Crystal & Symmetry & System & Method & Remark & Result & experiment \\
\hline
In2CrTeO8 & Cmmm & - & r²SCAN & - & bulk over shear modulus 2.28; longitudinal sound speed 6.88 km/s; transverse sound speed 3.62 km/s; mean sound speed 4.05 km/s; Debye temperature 530 K; minimum lattice thermal conductivity 1.5 W/(m K) & - \\
monoclinic Tl$_{3}$Np$_{2}$VSe$_{6}$ & C2/m & - & r2SCAN+rVV10 & - & mean Bader basin volume (Tl) 30.2 Å³; mean Bader basin volume (Np) 21.2 Å³; mean Bader basin volume (V) 12.7 Å³; mean Bader basin volume (Se) 31.1 Å³ & - \\
tetragonal Mg$_{2}$AuInS$_{4}$ & I$\bar{4}$2m & under biaxial strain of +1% in the (001) plane & HSE06 & - & strain normal to the (001) plane -1.478 % & - \\
cubic Zr$_{6}$Fe$_{7}$Al$_{16}$ & Fm$\bar{3}$m & - & r²SCAN & - & nearest neighbours (Fe–Al) 2.48 Å; nearest neighbours (Zr–Al) 2.87 Å & - \\
cubic ScZrRuIr & F$\bar{4}$3m & Hf-for-Sc substitution, 1/8 substitution & BLYP & - & density of states within about 0.4 eV of the Fermi level 0.467 states/eV per atom & - \\
Ge (germanium) & - & diffusion of interstitial Br, singly positive & HSE06 & - & migration barrier (in all three dimensions) 1.78 eV & - \\
La4SSe5 & Immm & - & r²SCAN & - & volume 31.5 Å³/atom & - \\
monoclinic Mo$_{2}$Tc$_{2}$C$_{3}$ & C2/m & - & r²SCAN & - & bulk modulus 220 GPa & - \\
calcite-type vanadium borate & - & - & PBE & - & volume 9.1 Å³/atom & volume = 8.64 Å³/atom (diffraction) \\
rutile tin dioxide & P4$_{2}$/mnm & Zn interstitial, in the growth environment that most promotes this defect & r2SCAN with HSE06 band edges & further charges may be stable & formation energy with Fermi level at valence band top (charge +2) -3.28 eV; formation energy with Fermi level at valence band top (charge 0) 2.28 eV & - \\
alpha-alumina & R$\bar{3}$c & defect pair of an O vacancy defect and a H interstitial & r²SCAN & - & transition level above valence band (-1/-3) 7.07 eV & - \\
orthorhombic Ag$_{2}$Au$_{6}$Ga & Immm & - & r²SCAN & - & permittivity at 633 nm (ε1) -14; permittivity at 633 nm (ε2) 12 & - \\